First-principles data

| Formula | Symmetry | lab value | Theory | Remark | Result |
|---|---|---|---|---|---|
| V₂Fe₃Pt₄ | C2/m | - | r2SCAN | - | density of states at the Fermi level 0.51 per eV per atom |
| WC-type NbN | P-6m2 | volume 10.44 Å³/atom (diffraction) | r2SCAN+rVV10 | - | V/N 10.8 Å³ per atom |
| MnFe₂Ru | I4/mmm | - | r2SCAN | metallic, and in good metals electrons carry most of the heat | B/G 2.24; longitudinal wave velocity 5.35 km/s; sound velocity v_T (shear mode) 2.83 km/s; Debye sound velocity v_D 3.17 km/s; Debye temperature T_D 403 K; theoretical minimum κ_L 1.1 W/m-K |
| CeUSb₂ | P-3m1 | - | r2SCAN | - | largest site-resolved magnetic moment 2.65 Bohr magnetons; magnetization 0.35 T; unsigned degree of spin polarisation at E_F 96 %; energetic preference for ferromagnetism over the lowest-lying alternative ordering 10 meV per magnetic atom |